compound; symmetry; system; functional; remark; result; observed
CuPtS2; Pnnm, orthorhombic; -; r²SCAN+rVV10; -; theoretical energy gap 0.00 eV; -
Sr5Sn3; I4/mcm, tetragonal; -; r²SCAN + spin-orbit coupling; The undoped crystal's own electrons and holes change the coefficient by 10 μV/K or more up to 10²¹ per cm³ at 300 K, up to 10²¹ at 600 K and up to 10²¹ at 900 K, and the second set's often at heavier doping and lower temperature too. Those values, of which some even have their sign reversed, hang on the overlap, and on giving electrons and holes the same relaxation time. r2SCAN can close a real gap. HSE06 gives these bands no gap; "a-axis electrical conductivity per relaxation time σ/τ of the undoped material at room temperature 8.0 ×10¹⁸ per Ω m s; a-axis electrical conductivity per relaxation time σ/τ of the undoped material at 600 K 14 ×10¹⁸ per Ω m s; a-axis electrical conductivity per relaxation time σ/τ of the undoped material at 900 K 20 ×10¹⁸ per Ω m s; relaxation-time-normalized electrical conductivity of the undoped crystal parallel to the c axis at room temperature 5.7 ×10¹⁸ per Ω m s; relaxation-time-normalized electrical conductivity of the undoped crystal parallel to the c axis at 900 K 8.8 ×10¹⁸ per Ω m s"; -
I4/mmm CaO2(001) on F-43m CuCl(100); -; -; r²SCAN+rVV10 with HSE06 band edges; -; "valence band lineup (CaO2 measured from CuCl) -2.04 eV; conduction band lineup (CaO2 measured from CuCl) 0.709 eV"; -
Pt3Si on c-BN(110); -; -; DFT (r2SCAN); -; interfacial energy per unit area (γ_int) 3.52 J/m^2; -
ScZr2Ti; Pmmn, orthorhombic; -; DFT (r2SCAN); -; "NN Zr–Ti separation 2.86 Å; NN Sc–Zr separation 3.03 Å; shortest Zr–Zr distance 3.08 Å"; -
BaAu2SnO2Se2; C2; -; optB88-vdW; -; hole effective mass (harmonic mean over directions) 1.009 m_0; -
germanium dioxide; I41/amd, tetragonal; element: Ge; harmonic phonons in HSE06 (as a correction to r²SCAN's); -; "minimum Γ-point optical mode frequency with the HSE06 hybrid functional (imaginary modes negative) 203 cm^-1; ω_max(Γ) (HSE06, no LO-TO splitting) 837 cm^-1; HSE06 frequency of the lowest cell-doubling zone-boundary mode (imaginary modes shown as negative) 100 cm^-1; frequency of the most unstable phonon mode in HSE06 (negative, or 0 if all modes are stable) 0 cm^-1; maximum phonon frequency (HSE06) 853 cm^-1; ⟨ωph⟩ (HSE06) 449 cm^-1"; GeO2 (rutile, P42/mnm): highest zone-centre phonon = 870 cm⁻¹ (single crystal, nonpolarized backscattering Raman)
NiPt3; Pmmm, orthorhombic; -; DFT (r2SCAN); -; V/N 14.3 Å^3/atom; -
SrCuSn; P63/mmc, hexagonal; -; DFT-PBEsol; -; formation energy per atom -0.40 eV per atom; -
BaMgF4(010) [Cmc21] covered by V3Sn(110) [Pm-3n]; -; -; r²SCAN+rVV10 with HSE06 band edges; this method failed a lab check: a barrier's change between two metals on one substrate; "Schottky barrier height for electrons 1.83 eV; Schottky barrier height for holes 7.63 eV"; -
Pd3Fe; P63/mmc, hexagonal; -; EAM (force field); -; bulk modulus B0 191 GPa; Pd3Fe (atomically ordered cubic (Cu3Au type), Pm-3m): bulk modulus = 188 GPa (single crystal, high-pressure single-crystal neutron diffraction)
RuAs2(010) [Pnnm] on AlP(110) [F-43m]; -; -; r²SCAN+rVV10 with HSE06 band edges; -; "valence band lineup (RuAs2 measured from AlP) 0.133 eV; conduction band lineup (RuAs2 measured from AlP) -1.13 eV"; -
InNbMoO7; P21/m, monoclinic; -; r²SCAN+rVV10; -; V/N 12.7 Å^3/atom; -
half-Heusler TiRhSb; -; -; PBEsol+DMFT; -; "highest long-lived on-site d-electron moment in the paramagnetic (PM) phase 0.000 μB; highest instantaneous on-site magnetic moment of the d electrons 1.585 μB"; -
MgRu2B2; P4/mbm, tetragonal; -; DFT (r2SCAN); -; absorptive part ε2 of the interband dielectric function averaged from 800 to 2500 nm 31; -
Hg2InF8; C2/m; -; r²SCAN+rVV10; -; "DOS effective mass md* of the conduction band 5.1 m_0; effective density of states at the conduction band edge at room temperature 2.9e+20 cm⁻³; energy separation to the next conduction band of the same spin 2.86 eV; energy offset to the CBM of the other spin channel 2.59 eV; hole effective mass 1.5 m_0; hole DOS effective mass 3.1 m_0"; -
RhAuGa4; Imma, orthorhombic; -; DFT (r2SCAN); -; "average Bader volume of Rh 20.4 Å³; average Bader volume of Au 24.5 Å³; average Bader volume of Ga 15.3 Å³"; -
AgNbF6; P42/mcm, tetragonal; -; DFT (r2SCAN); -; "NN Nb–F separation 1.91 Å; NN Ag–F separation 2.39 Å"; -
Ca2Co12P7; P-6; (10-10) surface, ending in CoP over Co; DFT (r2SCAN); -; vacuum work function 4.63 eV; -
La2ScAu2; P4/mbm; -; DFT (r2SCAN); -; formation energy per atom -0.68 eV per atom; -
rhombohedral barium titanate; -; La atom occupying a Ti lattice site (La_{Ti}); r²SCAN with HSE06 band edges; further charges may be stable; "E(0/1-) - E_VBM 0.55 eV; E_CBM - E(0/1-) 3.41 eV"; -
ordered Ta1.5Nb0.5Co; Fmm2, orthorhombic; -; DFT (r2SCAN); -; "average Bader volume of Ta 16.1 Å³; average Bader volume of Nb 15.1 Å³; average Bader volume of Co 14.2 Å³"; -
Ca6Bi2AsP; P21/c, monoclinic; O atom occupying a P lattice site (O_{P}), in the growth that favours it most; r²SCAN+rVV10 with HSE06 band edges; -; "formation energy (charge +1, Fermi level at VBM) 0.69 eV; formation energy (charge 0, Fermi level at VBM) 2.05 eV; formation energy (charge -1, Fermi level at VBM) 3.91 eV"; -
Na2Li2IrO4; C2/m, monoclinic; (0 0 1) face, 12.0 Å film; HISS; -; maximum spin magnetic moment on a single atom 0.635 μB; -
CoZr3Se6; R-3; -; DFT (r2SCAN); -; largest spin magnetic moment in an atom-centered sphere 1.88 μB; -
K2ScSi4O10F; I4/m, tetragonal; at 300 K; DFT (r2SCAN); -; constant-volume heat capacity 1.97 MJ/(m³ K); -
FeAlF5; Immm; -; PBEsol+DMFT at 600 K, paramagnetic; -; "maximum instantaneous local moment along a single axis (DMFT) 3.94 μB; max. long-lived local moment mz (DMFT, PM phase) 3.93 μB; theoretical energy gap of the paramagnetic state from dynamical mean-field theory 5.0 eV"; -
copper indium diselenide; P-4m2, tetragonal; hole carriers; r²SCAN + spin-orbit coupling; The undoped crystal's own electrons and holes change the coefficient by 10 μV/K or more up to 10¹⁹ per cm³ at 300 K, up to 10²⁰ at 600 K and up to 10²⁰ at 900 K, and the second set's often at heavier doping and lower temperature too. Those values, of which some even have their sign reversed, hang on the gap, and on giving electrons and holes the same relaxation time. r2SCAN usually makes a gap too narrow; "300 K Seebeck coefficient when doped to 1e+18 carriers per cubic centimeter -41 uV/K; 300 K Seebeck coefficient when doped to 1e+19 carriers per cubic centimeter 191 uV/K; 300 K Seebeck coefficient when doped to 1e+20 carriers per cubic centimeter 169 uV/K; 300 K Seebeck coefficient when doped to 1e+21 carriers per cubic centimeter 63 uV/K"; -
Sr2PtGaN; P21/m; -; DFT (r2SCAN); -; worst-axis ρ0λ 58.9 ×10⁻¹⁶ Ω m²; -
BaPt4As6; C2/c, monoclinic; hole carriers; r²SCAN + spin-orbit coupling; The undoped crystal's own electrons and holes change the coefficient by 10 μV/K or more up to 10¹⁸ per cm³ at 600 K and up to 10¹⁹ at 900 K, and the second set's often at heavier doping and lower temperature too. Those values, of which some even have their sign reversed, hang on the gap, and on giving electrons and holes the same relaxation time. r2SCAN usually makes a gap too narrow. HSE06 gives these bands a gap of 0.64 eV; "600 K Seebeck coefficient when doped to 1e+18 carriers per cubic centimeter 259 uV/K; 600 K Seebeck coefficient when doped to 1e+19 carriers per cubic centimeter 400 uV/K; 600 K Seebeck coefficient when doped to 1e+20 carriers per cubic centimeter 225 uV/K; 600 K Seebeck coefficient when doped to 1e+21 carriers per cubic centimeter 75 uV/K"; -
PbMg(CO3)2; R-3, rhombohedral; -; DFT (r2SCAN); -; effective mass of electrons 1.50 m_0; -
CrMn5Co2; I4/mmm; -; DFT (r2SCAN); -; "logarithmic volume derivative of the magnetic moment 0.78; K 109 GPa"; -